- fcc rhodium(100)/monoclinic CuAl(001) stack: r2SCAN+rVV10 ideal work of separation (W_sep) 4.73 J/m2, closest atomic contact across the interface 2.34 Å, contact potential 0.70 eV
- A-site-ordered perovskite BaLaCo2O6: r2SCAN+U magnetization M 0.00 μ_B/atom [experiment: saturation moment per atom = 0.3 μB (5 K, SQUID magnetometry)]